| Compound | Symmetry | System | observed | Functional | Average volume per atom [Å3/atom] |
|---|---|---|---|---|---|
| Ag2NiV2Te6 | P-1, triclinic | - | - | r2SCAN+rVV10 | 26.4 |
| Sr2CeIrO6 | P21/c, monoclinic | - | volume 14.07 Å³/atom (diffraction) | DFT-r2SCAN | 14.1 |
| TlInGa2I4 | P2/m, monoclinic | - | - | r2SCAN+rVV10 | 37.7 |
| Ba3RhSe5 | C2/m, monoclinic | - | - | DFT-r2SCAN | 30.7 |
| Ba2ReH7 | Fmm2 | - | - | DFT-r2SCAN | 14.4 |
| TiPd6Ag | P4/mmm | - | - | DFT-r2SCAN | 15.1 |
| ZrTe4 | P4/mcc, tetragonal | - | - | r2SCAN+rVV10 | 31.5 |
| PtAg3 | C2/m, monoclinic | - | - | DFT-r2SCAN | 16.6 |
| Sc8ZrN6 | R-3, rhombohedral | - | - | DFT-r2SCAN | 14.2 |
| ScCuO2 | Cmcm, orthorhombic | - | ScCuO2 (P63/mmc): volume 12.74 Å³/atom (290 K, diffraction) | DFT-r2SCAN | 12.8 |
| ordered MgSe0.5Te0.5 | Cm, monoclinic | ordered Cm structure | - | MACE-MPA-0 (machine-learned potential) | 30.6 |
| C12H5Cl5 | P-1 | - | volume 14.60 Å³/atom (296 K, diffraction) | r2SCAN+rVV10 | 13.8 |
| BiSbSe3 | Pmn21, orthorhombic | - | - | rVV10 | 29.3 |
| tantalum(IV) sulfide | R-3m, rhombohedral | biaxially strained by -2.4% in the (0001) plane | unstrained TaS2 (Fmm2): volume 35.06 Å³/atom (diffraction) | r2SCAN+D3(BJ) | 19.0 |
| ordered Mg0.5Cd0.5S | P-4m2, tetragonal | - | - | DFT-r2SCAN | 24.0 |
| Ni7Pd | Fm-3m, cubic | - | - | DFT-r2SCAN | 11.2 |
| rock-salt praseodymium mononitride | Fm-3m, cubic | - | volume 16.73 Å³/atom (diffraction) | DFT-r2SCAN | 17.7 |
| Ba5Ga2As | I4/mcm | - | - | DFT-r2SCAN | 38.3 |
| Ba2CdSe2F2 | P-4m2 | - | - | MS0 | 25.3 |
| Pd3FeCu2 | P4/mmm, tetragonal | - | - | DFT-PBEsol | 13.2 |
| silicon monotelluride | R3m, rhombohedral | - | - | r2SCAN+rVV10 | 24.9 |
| Y2RuIr | Fm-3m, cubic | - | - | DFT-r2SCAN | 19.7 |
| HfTaSnTe6 | P3m1 | -1.5% uniaxial strain along [1-100] | - | r2SCAN+D3(BJ) | 30.0 |
| Ru2Ni | P-3m1, trigonal | - | - | PET-OMat-S (machine-learned potential) | 13.0 |